Calculated properties

Compound & Space group & System & Theory & Remark & Result & experiment \\
\hline
Sn$_3$Ge$_{13}$ & Cm, No. 8 & neutral Va$_{\mathrm{Ge}}$ (site 7 of 13), 48 atoms/cell & r2SCAN+SOC & doubtful: a label or description may not fit the structure that was computed & DOS near E$_F$ (about ±0.4 eV) 0.155 states/eV per atom & - \\
BeCd$_2$SeTe$_2$ & Imm2, No. 44 & (010) slab, 8.5 Å thin film & hybrid DFT (HSE06) & - & E$_{vac}$ − E$_{VBM}$ 5.49 eV & - \\
Zr$_2$PdPtCu$_2$In$_2$ & P-4m2, No. 115 & - & DFT (r2SCAN) & - & G-modulus 40.9 GPa; Young's modulus of elasticity 112 GPa; Poisson ratio 0.37; density 10.2 g/cm3; hydrostatic bulk modulus 147 GPa; universal elastic anisotropy (A$_U$) 2.6 & - \\
Gd$_3$WB$_7$ & Cmcm, No. 63 & Gd-155 Mossbauer data & DFT (r2SCAN) & - & mean isomer shift δ with respect to a source in SmPd$_3$ 0.40 mm/s & - \\
VPd8Al2 & C2/m & - & DFT (r2SCAN) & - & number of electrons in occupied 3d states per V atom 3.6; DOS-weighted average of E − E$_F$ over occupied V 3d states -1.88 eV; number of electrons in occupied 4d states per Pd atom 9.3; DOS-weighted average of E − E$_F$ over occupied Pd 4d states -3.06 eV; number of electrons in occupied 3p states per Al atom 2.0; DOS-weighted average of E − E$_F$ over occupied Al 3p states -3.97 eV & - \\
Ti2CN & R-3m & dilute Cu solute & DFT (r2SCAN) & - & volume change per Cu solute atom 9.8 Å³; heat of solution at saturation minus that from the element 0.00 eV & - \\
Hf$_4$FeZn$_3$ & P4/mmm, No. 123 & - & DFT (r2SCAN) & - & E$_{form}$ -0.22 eV atom⁻¹ & - \\
beta-PbO & - & at 2 gigapascals & r2SCAN+D3(BJ) & - & electron effective mass m* 0.30 m_e & - \\
Ag$_2$Br$_4$Cl & C2/m, No. 12 & - & r2SCAN+rVV10 & - & average Bader volume of Ag 19.0 Å³; average Bader volume of Br 32.3 Å³; average Bader volume of Cl 25.2 Å³ & - \\
21R-SiC & R3m, No. 160 & (10-11) slab, outermost layer Si, subsurface C, Si, C and Si, from the bulk band edges & DFT (r2SCAN) & - & E$_{vac}$ − E$_{CBM}$ 3.69 eV & SiC (4H, P63mc): surface electron affinity 3.7 eV (approximate) \\
H$_8$NC$_3$Cl & P2$_1$/c, No. 14 & -1.2% strain applied along the [010] axis & PBEsol+D3 & - & hole conductivity effective mass (directional harmonic mean) 3.781 m_e & - \\
Cd$_2$ScBiO$_6$ & R3, No. 146 & - & DFT (r2SCAN) & - & hole conductivity effective mass (directional harmonic mean) 2.643 m_e & - \\
BaLaSi2 & Cmcm & - & DFT (r2SCAN) & - & distance to the convex hull 0.0 meV atom⁻¹; cohesive energy (E$_{coh}$) 4.51 eV atom⁻¹; DOS(E$_F$) 0.22 per eV per atom; density 4.65 g/cm3 & - \\
Sc2In3 & Fdd2 & - & DFT (r2SCAN) & - & computed VBM–CBM gap 0.00 eV & - \\
NbRuMo & P3m1 & - & DFT (r2SCAN) & - & density 10.24 g/cm3; average nearest-neighbor distance ⟨d$_{NN}$⟩ 2.704 Å; lattice constant a 4.420 Å; lattice constant c 2.780 Å; mean distance d$_{avg}$ of the 8 nearest atoms from the Ru site 2.738 Å & - \\
Cu3Ag & C2/m & - & DFT (r2SCAN) & - & plasma frequency 8.28 eV; square root of the mean-square Fermi velocity 11.0 ×10⁵ m/s; ρ$_0$ × λ 8.17 ×10⁻¹⁶ Ω m²; ħω_p,min 7.95 eV; largest intraband plasma frequency 8.62 eV; resistivity–mean free path product along the best axis 7.59 ×10⁻¹⁶ Ω m² & - \\
Y(SeH)Se & Pmn2$_1$, No. 31 & - & r2SCAN+rVV10 & - & electric field gradient V$_{zz}$ at Y 2.18 ×10²¹ V/m²; yttrium electric field gradient (EFG) asymmetry parameter 0.27; electric field gradient V$_{zz}$ at H 1.70 ×10²¹ V/m²; hydrogen electric field gradient (EFG) asymmetry parameter 0.00; H quadrupolar coupling magnitude 0.117 MHz; maximum hydrogen nuclear quadrupole resonance (NQR) frequency 0.088 MHz & - \\
InMoO$_4$ & Cmmm, No. 65 & T = 600 K & r2SCAN+U & - & grain-interior phonon thermal conductivity parallel to a at 100 nm grain size 5.9 W/m·K; lattice contribution to the thermal conductivity along b within one grain of size 100 nm 3.8 W/m·K; lattice thermal conductivity along the c axis within a single 100 nm grain 9.9 W/m·K & - \\
SnTa$_2$Se$_4$ & Imm2, No. 44 & (010) slab & DFT (r2SCAN) & - & surface formation energy 0.09 J m⁻² & - \\
Bi2Te3 & P63mc & - & r2SCAN+D4 & - & G-modulus 15 GPa; Young's modulus of elasticity 38 GPa & Bi2Te3 (R-3m): shear modulus 18 GPa (polycrystal, 300 K, resonant ultrasound), Young's modulus 32 GPa \\
CuAlTe$_2$ & R3m, No. 160 & +3% strain applied along the [1-100] axis & r2SCAN-L & - & computed VBM–CBM gap 0.00 eV & unstrained CuAlTe2 (chalcopyrite, I-42d): band gap 2.06 eV (300 K) \\
Pd$_4$Cu$_3$Bi & P4/mmm, No. 123 & - & DFT (r2SCAN) & metallic, and in good metals electrons carry most of the heat & ratio of bulk to shear moduli (K/G) 3.59; compressional wave velocity 4.23 km s⁻¹; transverse wave speed c$_T$ 1.91 km s⁻¹; average speed of sound 2.15 km s⁻¹; Debye temperature 260 K; κ$_L$,min 0.74 W/m·K & - \\
CaTh(AsO4)2 & I-4m2 & - & hybrid DFT (HSE06) & - & computed E$_g$^dir 6.06 eV & - \\
NdP$_3$O$_9$ & C222$_1$, No. 20 & - & DFT (r2SCAN) & 4f levels left out & distance to the convex hull 0.0 meV atom⁻¹; density 3.61 g/cm3 & - \\
ScSbSe$_3$ & R3m, No. 160 & - & r2SCAN+rVV10 & - & average frequency weighted by the Sc partial VDOS 199 cm-1; average frequency weighted by the Sb partial VDOS 103 cm-1; average frequency weighted by the Se partial VDOS 131 cm-1 & - \\
TaMnRuAl & P4mm, No. 99 & - & DFT (r2SCAN) & - & average Bader charge of Ta 0.91 e; average Bader charge of Mn -0.48 e; average Bader charge of Ru -1.79 e; average Bader charge of Al 1.36 e & - \\
Mn$_2$Au$_3$ & I4/mmm, No. 139 & - & DFT (r2SCAN) & - & compression modulus 127 GPa & - \\
Ta2O5 & P2/m & - & DFT (r2SCAN) & - & r²SCAN energy gap without spin-orbit interaction 2.89 eV & Ta2O5 (phase not stated): band gap 4.0 eV (n-type) \\
1212-type TlBa2PrCu2O7 & - & - & r2SCAN shifted to the HSE06 gap & - & refractive index at 589 nm (E ⊥ c) 2.74; real part of the refractive index for E ∥ c at 589 nm 2.35 & - \\
Na$_2$Rh$_2$GeO$_6$ & C2/m, No. 12 & - & DFT (r2SCAN) & - & average volume per atom 11.4 Å^3/atom & - \\
CaCuF$_6$ & R-3, No. 148 & - & DFT (r2SCAN) & - & computed VBM–CBM gap 0.00 eV & - \\
Ba$_2$PdPt$_3$Zn$_4$ & P-4m2, No. 115 & - & DFT (r2SCAN) & - & E$_{form}$ -0.69 eV atom⁻¹ & - \\